{"formula": "PH3O4 (P212121, Z = 8, 295 K, diffraction)", "source": "measured", "cell volume [Å³]": 563.8}